Simulation summary

post-perovskite CaRhO3, double counting: following, kelvin: 600 / PBEsol+DMFT at 600 K / magnetic ions' share of the states at the poorer edge of the gap by DMFT, taken as 0 if there is no gap or a wide band sets it: 0.0 % / electronic heat capacity coefficient by DMFT: 20.0 mJ/(mol K²)
Al3B4N (Cm) / r2SCAN, quasi-harmonic to first order, at constant pressure / heat capacity at constant pressure at 300 K by r2SCAN: 126.4 J/(mol K)
Rb2SrBeI6 (Cmc21) / r2SCAN, harmonic / ratio of the lowest phonon gap's upper edge to its lower (1 if there is no gap) by r2SCAN: 1.09 / zero-point energy by r2SCAN: 18.6 meV per atom / vibrational entropy at 298 K by r2SCAN: 525 J/(mol K)
CsAg2F7 (C2/c, no. 15) / PBEsol, harmonic, at constant volume / harmonic heat capacity at 298 K by PBEsol: 216 J/(mol K)
B2 ScZn / PBEsol / mean linear thermal expansion coefficient at 300 K: 11.81 10⁻⁶/K / mean Grüneisen parameter at 300 K: 1.320 / heat capacity at constant pressure at 300 K: 49.36 J/(mol K) / entropy at 298.15 K: 71.22 J/(mol K)
Th3Pt3Sb4 (I-43d, no. 220) / PET-MAD, harmonic, on a structure that the potential relaxed and DFT didn't / ratio of the lowest phonon gap's upper edge to its lower (1 if there is no gap) by a learned potential: 1.09 / zero-point energy by a learned potential: 20.5 meV per atom / vibrational entropy at 298 K by a learned potential: 426 J/(mol K)
ordered Sn0.5Ge0.5O2 (I41md, no. 109) / PBEsol / mean linear thermal expansion coefficient at 300 K: 5.612 10⁻⁶/K / mean Grüneisen parameter at 300 K: 1.161 / heat capacity at constant pressure at 300 K: 55.14 J/(mol K) / entropy at 298.15 K: 50.37 J/(mol K)
NaCl / PBEsol / mean linear thermal expansion coefficient at 300 K: 37.62 10⁻⁶/K / mean Grüneisen parameter at 300 K: 1.628 / heat capacity at constant pressure at 300 K: 50.46 J/(mol K) / entropy at 298.15 K: 71.80 J/(mol K) [experimental value: linear thermal expansion coefficient = 39.2 10⁻⁶/K (B1 rock salt, 300 K, earlier thermal expansion measurement), Grüneisen parameter = 1.56 (295 K, quoted experimental value), heat capacity = 50 J/(mol K) (polycrystal, press-forged), standard entropy = 72.13 J/(mol K) (298.15 K)]
NaCo4O8 (I4/m, no. 87), double counting: following, kelvin: 600 / PBEsol+DMFT at 600 K / magnetic ions' share of the states at the poorer edge of the gap by DMFT, taken as 0 if there is no gap or a wide band sets it: 0.0 % / electronic heat capacity coefficient by DMFT: 98 mJ/(mol K²)
CaHg (R-3m, no. 166) / PET-OMAD-S (machine-learned potential) / mean linear thermal expansion coefficient at 300 K: 23.84 10⁻⁶/K / mean Grüneisen parameter at 300 K: 1.774 / heat capacity at constant pressure at 300 K: 50.56 J/(mol K) / entropy at 298.15 K: 96.50 J/(mol K)
Ba2B7O8N3 (C2, no. 5) / PBEsol, quasi-harmonic to first order, at constant pressure / heat capacity at constant pressure at 300 K by PBEsol: 280 J/(mol K)
SrTlIn (P63mc, no. 186) / PET-OMAD, quasi-harmonic to first order, at constant pressure (on a structure that the potential relaxed and DFT didn't) / heat capacity at constant pressure at 300 K by a learned potential: 76.5 J/(mol K)